| crystal | symmetry | system | experiment | method | work function [eV] |
|---|---|---|---|---|---|
| D024 TiPt3 (0001) surface | - | 15.7-Å-thick slab | TiPt3 (Pm-3m): work function 5.02 eV (single crystal, (111) face, ultraviolet photoelectron spectroscopy) | optB88-vdW | 5.5 |
| NaCl-type InTe (111) surface | - | In-terminated, with Te beneath | - | r2SCAN+rVV10 | 4.2 |
| MoFeSi | Pnma | (210) surface | - | DFT (r2SCAN) | 4.8 |
| TaRu2 (010) surface | Pnma, no. 62 | - | - | DFT (r2SCAN) | 4.6 |
| Sr4Bi3 (110) surface | I-43d, no. 220 | Sr-terminated, with Bi beneath | - | r2SCAN+rVV10 | 3.3 |
| Fe5Al4 (110) surface | I4/mmm, no. 139 | - | - | DFT (r2SCAN) | 4.6 |
| Mg3Y2Au4 | P-3m1 | (10-10) surface, 4.1 Å film | - | MS0 | 3.1 |
| BaCu4As2 (10-11) surface | R-3m, no. 166 | - | - | r2SCAN+rVV10 | 3.6 |